trigonal ditantalum nitride (Ta2N) in P-31m / DFT-r2SCAN / mean on site force constant (Ta): 296 N/m / mean on site force constant (N): 278 N/m
cubic TiPo3O8 in Ia-3 / HSE06, of the electrons alone, at long wavelengths / refractive index: 2.369 / birefringence: 0.000
CaSnGe6Se8 in Immm / DFT-r2SCAN / volume: 23.5 Å³ per atom
rhombohedral PdRh2Co in R3m / r²SCAN+SOC / magnetic anisotropy constant: 0.45 MJ/m³
tetragonal Al2BP2As in I-4m2, -1% uniaxial strain along [100] / DFT-PBEsol / lowest optical phonon at the zone centre (negative if imaginary): 90.47 cm⁻¹ / mean lattice thermal conductivity at 300 K: 25.79 W/(m K) / lattice thermal conductivity across the c axis at 300 K: 30.72 W/(m K) / mean lattice thermal conductivity at 300 K with a single isotope of each element: 25.94 W/(m K)
S in Cmme, at 8 GPa / DFT (LDA) / lowest optical phonon at the zone centre (negative if imaginary): 126.9 cm⁻¹
orthorhombic Cu2YSr in Amm2 / DFT-r2SCAN / reflectance (450 nm): 47 % / reflectance (550 nm): 58 % / reflectance (633 nm): 69 % / reflectance (650 nm): 70 %
orthorhombic ruthenium sesquisilicide, P_i center / the study of a defect (r²SCAN, against HSE06's band edges) / defect's formation energy in mid-gap, under the growth that favours it: 2.30 eV / interstitial's formation energy in mid-gap, from its element: 1.84 eV
CsCl-type lead selenide / r²SCAN+rVV10 (remark: metallic, and in good metals electrons carry most of the heat) / bulk over shear modulus: 3.39 / longitudinal sound speed: 2.97 km/s / transverse sound speed: 1.37 km/s / mean sound speed: 1.54 km/s / Debye temperature: 155 K / minimum lattice thermal conductivity: 0.36 W/(m K) [measured: PbSe (Fm-3m): longitudinal speed of sound = 3200 m/s (300 K, ultrasonic pulse-echo), transverse speed of sound = 1750 m/s (300 K, ultrasonic pulse-echo), mean speed of sound = 1.963 km/s; PbSe (cubic, Fm-3m): Debye temperature = 138 K (single crystal)]
tetragonal Ga3AuSm in I4mm / DFT-r2SCAN (remark: 4f levels left out) / calculated band gap: 0.00 eV
AlB2As3 in P3m1 / DFT-r2SCAN / volume: 16.6 Å³ per atom
rhombohedral Tl3KCs4Br8 in R-3m / r²SCAN+rVV10 / electrons per atom (filled shells, Cs 5p): 6.0 / band centre from the valence band top (filled shells, Cs 5p): -7.09 eV / electrons per atom (filled shells, K 3p): 6.0 / band centre from the valence band top (filled shells, K 3p): -12.22 eV / electrons per atom (filled shells, Tl 6s): 2.0 / band centre from the valence band top (filled shells, Tl 6s): -3.28 eV
hexagonal Al2Ta3Ti5B8C2 in P6_3/mmc / DFT-r2SCAN / formation energy: -0.91 eV per atom
hexagonal Al3Ir2RhHf3 in P-62m / DFT-r2SCAN / field gradient Vzz (Rh): 9.71 ×10²¹ V/m² / field gradient's asymmetry (Rh): 0.00
orthorhombic BiCdCaSrAs in Cmc2_1 / r²SCAN+rVV10 / mean electron effective mass: 0.24 electron masses
TaW5 in Cmmm, -3.6% uniaxial strain along [001] / HISS / volume: 15.8 Å³ per atom
cubic LaK2O6I in Fm-3m, N_O center, 4.17% N / DFT-PBEsol / net spin moment of the cell: 1 μB / largest spin moment on one atom: 0.557 μB
monoclinic Au2Ag3Sr2 in C2/m / DFT-r2SCAN / states at the Fermi level per eV per atom of its element (Sr 4d): 0.42 / states at the Fermi level per eV per atom of its element (Ag 4d): 0.031 / states at the Fermi level per eV per atom of its element (Au 5d): 0.042
Sb2Te3/InSe van der Waals heterostructure / HSE06 with r²SCAN's spin-orbit shift / calculated lower sheet's gap: 2.39 eV / calculated upper sheet's gap: 0.718 eV
tetragonal CdMgSi2P4 in I-4, p-type transport / r²SCAN+SOC / Seebeck coefficient at 600 K (doping 1e+18 per cm³): 729 μV/K / Seebeck coefficient at 600 K (doping 1e+19 per cm³): 532 μV/K / Seebeck coefficient at 600 K (doping 1e+20 per cm³): 340 μV/K / Seebeck coefficient at 600 K (doping 1e+21 per cm³): 162 μV/K
hcp aluminum / DFT-r2SCAN / shear modulus: 28.9 GPa / Young's modulus: 78.2 GPa / Poisson ratio: 0.35 / density: 2.80 g/cm³ / hydrostatic bulk modulus: 88.8 GPa / universal anisotropy index: 0.76 [measured: Al (Fm-3m): Young's modulus = 69 GPa (293 K), Poisson's ratio = 0.34 (bulk); Al (fcc, Fm-3m): shear modulus = 25.5 GPa, bulk modulus = 76 GPa (298 K, from elastic constants); Al (phase not stated): density = 2.7 g/cm³ (293 K, cubic)]
KSc2NbO6 in R3, on the lattice of KLu2NbO6 / OFR2 / calculated smallest direct gap: 3.519 eV
trigonal Pt2Zr2Se7Te in P3m1 / HSE06+D3(BJ) / elastic constant C33: 62.10 GPa / elastic constant C44: 29.14 GPa / Poisson's ratio (Hill average): 0.234
trigonal AlGeP in P3m1, N_P center, site 1b at 1/3 2/3 0.08, in the growth that favours it most / r²SCAN with HSE06 band edges / formation energy with Fermi level in mid gap: 2.05 eV